At the r²SCAN+U level, Ni6OF11 (space group P1) shows a calculated E$_{gap}$ of 1.52 eV.

According to r²SCAN with HSE06 band edges, Al on Sc's site in Sc2(CN2)3 (space group R-3c) has an emission linewidth at 300 K for electron capture by the +1 charge state of 0.57 eV.

According to r²SCAN with HSE06 band edges, $\mathrm{Al_{Si}}$ in zinc-blende Ge$_{0.5}$Si$_{0.5}$ has a (0/−) charge transition level above the VBM of 0.03 eV and a (0/−) charge transition level below the CBM of 1.07 eV.

At the DFT-r2SCAN level, Ca2RhPdN (space group P4/mmm) shows an ε$_{1}$ at 633 nm of -8.5 and an imaginary part of the dielectric function at 633 nm of 13.

According to r²SCAN with HSE06 band edges, $\mathrm{Vac_{O}}$ in orthorhombic Sr$_{2}$Al$_{2}$O$_{5}$ (space group Ima2) (crystallographic site 8c, frac. coords. [0.01, 0.75, 0.25]) (remark: further charges may be stable) has a zero-phonon transition energy for hole capture by the q = +1 defect of 3.05 eV, a lattice relaxation energy for hole capture by the +1 charge state of 1.36 eV, a ⟨ħω⟩ (h⁺ capture, initial q = +1) of 61 meV, a lower limit of the Huang-Rhys parameter for hole capture at q = +1 of 22.4, a classical hole capture barrier from the configuration coordinate diagram (initial charge +1) of 0.53 eV and an emission maximum assuming radiative hole capture by a center of charge +1 of 1.70 eV.

At the DFT-HSE06 level, CsRbPb2Br6 (space group Pmn21) shows a calculated E$_{gap}$ of 3.65 eV.

At the DFT-r2SCAN level, cubic PuOs$_{4}$P$_{12}$ (space group Im$\bar{3}$) shows an E$_{F}$-referenced center of mass of the occupied P 3p partial DOS of -4.04 eV.

At the DFT-PBEsol level, cubic CuAl (space group Pm$\bar{3}$m) shows a V/N of 13.0 Å³ per atom. In experiments on CuAl (C2/m), the volume is 14.03 Å³/atom (diffraction).

At the BLYP+D3(BJ) level, Ba2MgS2Br2 (space group I4/mmm) shows an elastic-constant Debye temperature T$_{D}$ of 226.1 K.

According to DFT-r2SCAN, the (10-10) surface of Yb3AuIn3Ge2 (space group P-62m) (18.9 Å film) (remark: doubtful) has an average DOS within approximately ±0.2 eV of the Fermi level of 2.910 states/eV per atom.

At the r²SCAN+rVV10 level, triclinic C$_{16}$H$_{4}$F$_{10}$N$_{4}$ (space group P$\bar{1}$) (under 4 GPa pressure) shows a calculated minimum direct energy gap of 2.112 eV.

At the DFT-r2SCAN level, tetragonal MnPt$_{9}$Cu$_{2}$ (space group P4/mmm) shows a magnetic moment per atom of 0.00 μ_B/atom.

According to DFT-r2SCAN, 193Ir Mössbauer spectroscopy of orthorhombic CaIr$_{2}$O$_{6}$ (space group Pnma) has a δ$_{IS}$ (Ir, rel. to Ir metal) of -0.21 mm/s.

According to r²SCAN+rVV10, monoclinic lutetium tantalate (010) grown on orthorhombic silicon diselenide (110) has a work of separation W$_{sep}$ of 0.19 J/m2, a shortest interfacial contact distance of 2.88 Å and an interface dipole barrier of 0.43 eV.

According to r²SCAN+U, Fe(NH3)2PO4 (space group P21/c) has a number of electrons in occupied 3d states per Fe atom of 5.6, a normalized first moment of the occupied Fe 3d projected density of states about the VBM of -5.57 eV, a number of electrons in occupied 3p states per P atom of 1.0, a normalized first moment of the occupied P 3p projected density of states about the VBM of -4.96 eV, a number of electrons in occupied 2p states per O atom of 5.1 and a normalized first moment of the occupied O 2p projected density of states about the VBM of -2.76 eV.

At the r²SCAN+rVV10 level, amorphous Al–Si–Ca–O–N (16.6 at.% Al, 16.6 at.% Si, 8.3 at.% Ca, 42 at.% O and 16.4 at.% N) (remark: a learned potential made the glass) shows a mean Born effective charge (BEC) on aluminum atoms of 2.64 e, a mean Born effective charge (BEC) on calcium atoms of 2.42 e, a mean Born effective charge (BEC) on nitrogen atoms of -2.18 e, a mean Born effective charge (BEC) on oxygen atoms of -1.88 e and a mean Born effective charge (BEC) on silicon atoms of 3.05 e.

At the DFT-r2SCAN level, Ba2Cu3Si5 (space group Ibam) shows a 400–700 nm absorption cross section per volume of a sphere in water in the small-particle limit of 14 μm²/μm³ and a 700–1350 nm absorption cross section per volume of a sphere in water in the small-particle limit of 6.6 μm²/μm³.

According to DFT-HSE06, orthorhombic Rb$_{2}$Pd$_{3}$Se$_{4}$ (space group Fddd) has a calculated smallest direct band-gap energy E$_{g}$,dir of 1.80 eV and a calculated band gap including spin-orbit coupling of 1.61 eV.

At the DFT-r2SCAN level, the (111) surface of Ba2EuReO6 (space group Fm-3m) (ending in Eu over Ba) shows a WF of 2.28 eV.

At the r²SCAN+rVV10 level, monoclinic PS$_{2}$ (space group C2) shows a formation energy per atom of -0.12 eV per atom.

At the DFT-r2SCAN level, Al7BN8 (space group Cm) shows a Fröhlich polaron constant α of conduction electrons of 0.950, an electron polaron stabilization energy of 104 meV, an electron polaron mass of 0.54 m_0, a dimensionless Fröhlich hole–phonon coupling constant of 1.81, an E$_{bind}$ of the hole polaron of 200 meV and a hole-polaron mass m$_{pol}$ of 2.3 m_0.

According to r²SCAN+rVV10, monoclinic C$_{6}$H$_{10}$CdCl$_{4}$N$_{2}$ (space group P2$_{1}$/c) has a V/N of 12.0 Å³ per atom. Experiment gives C6H10CdCl4N2 (P21/c) a volume of 12.26 Å³/atom (296 K, diffraction).

At the DFT-HSE06 level, monoclinic FeV$_{3}$O$_{8}$ (space group Cm) shows an ε$_{inf}$ of 5.70, a n of 2.39, a birefringence magnitude of 0.279, a reflectivity below the band gap of 0.168 and an α$_{el}$ of 20.1 Å³ per formula unit.

At the MACE-MPA-0 (machine-learned potential) level, $\mathrm{P_{Sb}}$ (site 4 of 5) in monoclinic Al$_{6}$AsSb$_{5}$ (space group Cm) (1 in every 30 substituted) shows a ΔE$_{sub}$ of -0.63 eV.